[r2SCAN+rVV10] BaSnSiS4 (P2_1/m): electron effective mass along b = 0.43 mₑ, electron m* at 5° relative to the a axis = 0.47 mₑ, electron effective mass at 5° from c* = 0.60 mₑ
[DFT-PBEsol] AgBi2S3Cl (P21/m), (010) surface, 4.0 Å film: average nearest-neighbor distance = 2.467 Å, slab thickness d between the centres of the outermost atoms = 2.989 Å, closest atom–atom distance = 2.372 Å
[DSH] TiGeO4 (Cmmm), uniaxial ε_[001] = +1.5%, ε_⊥ = 0: theoretical smallest direct gap = 3.648 eV
[r2SCAN+U+rVV10 shifted to the HSE06 gap] CuMn5Cl12 (C2/m): n(589 nm) at 40° from c = 1.87, index of refraction at 30° to the a-axis for a wavelength of 589 nm = 2.02, refractive index along the b axis at 589 nm = 2.27
[r2SCAN+U] La4MgMn3O12 (P-1): crystal density = 6.52 g cm⁻³
[DFT-r2SCAN] VW2Mo2 (R-3m): V 3d contribution to N(E_F) in states per eV per V atom = 0.59, W 5d contribution to N(E_F) in states per eV per W atom = 0.29, Mo 4d contribution to N(E_F) in states per eV per Mo atom = 0.31
[DFT-r2SCAN] BaLa4In5 (P4/mmm): V/N = 32.4 A^3/atom
[revTPSS] Ta3Mo5 (Im-3m) (remark: doubtful: it includes the strain energy of another functional's geometry): formation energy from the elements = -0.16 eV per atom
[DFT-r2SCAN] Ga2TaSbO8 (Cmmm): elastic shear modulus = 110 GPa, E = 283 GPa, transverse contraction ratio = 0.28, crystal density = 7.29 g cm⁻³, K = 209 GPa, universal elastic anisotropy (A_U) = 1.5
[DFT-r2SCAN] SrLiAuGeS2Se2 (P1) (remark: doubtful): one-third of the trace of the high-frequency dielectric tensor = 5.878, direction-averaged n(0) = 2.425
[DFT-r2SCAN] ScVPt2Sn2(001) surface (Pmn2_1), terminated by a half layer of Pt, with Pt beneath, from the bulk band edges: surface IP = 4.40 eV
[r2SCAN+rVV10] silver hexachlororhenate (R-3): V/N = 22.5 A^3/atom; vs expt.: volume 23.19 Å³/atom (293 K, diffraction)
[DFT-r2SCAN] La3MgCo8 (R3m): N(E_F) = 0.62 per eV per atom
[r2SCAN0] jeppeite (potassium hexatitanate): a-axis lattice constant = 15.547 Å, cell length b = 3.762 Å, c lattice constant = 9.070 Å, β = 99.85 degrees
[r2SCAN+rVV10] CsSCN (Pnma): mean on-site force constant Φ_ii of Cs = 32 N/m, mean on-site force constant Φ_ii of C = 746 N/m, mean on-site force constant Φ_ii of N = 568 N/m, mean on-site force constant Φ_ii of S = 211 N/m
[DFT-r2SCAN] Ag2AuSn (P3m1): N(E) within ~0.4 eV of E_F = 0.308 states/eV per atom
[the study of doping limits (r2SCAN+rVV10, against HSE06's band edges)] Sr2BiH (P4/nmm): E_C − E_F at the n-type doping limit = -0.21 eV, E_F − E_V at the p-type doping limit = 0.15 eV, larger of the doping-limit offsets E_C − E_lim(n) and E_lim(p) − E_V = 0.15 eV
[DFT-r2SCAN] La2RhPd3Ge4 (P-4m2): bulk modulus K = 121 GPa
[DFT-r2SCAN] calcium magnesium metasilicate (C2/c): C46 = 6.0 GPa
[DFT-r2SCAN] BaSm2MnHPO2F2 (R3m): V/N = 16.6 A^3/atom
[DFT-r2SCAN] YScS3 (Pnma), (001) surface, ending in 2 S over S: mean of the two principal surface stresses (tension positive) = 1.3 N/m
[DFT-r2SCAN] Ta4NiAl (I422): crystal density = 13.78 g cm⁻³, average nearest-neighbor distance = 2.608 Å, a-axis lattice constant = 6.273 Å, c lattice constant = 4.957 Å, average Ta-site bond length (15 nearest neighbors) = 3.032 Å
[r2SCAN shifted to the HSE06 gap] Lu(BH4)3 (Fm-3c): zero-frequency electronic refractive index = 1.66, optical dielectric constant = 2.76, n(589 nm) = 1.69, ν_d = 36, absorption threshold for vertical transitions at α = 1 μm⁻¹ = 6.03 eV, theoretical absorption onset relative to the band gap = 0.00 eV
[DFT-r2SCAN] TiNb2Mo6 (P-1): elastic shear modulus = 86.3 GPa, E = 230 GPa, transverse contraction ratio = 0.33, crystal density = 9.27 g cm⁻³, K = 229 GPa, universal elastic anisotropy (A_U) = 0.51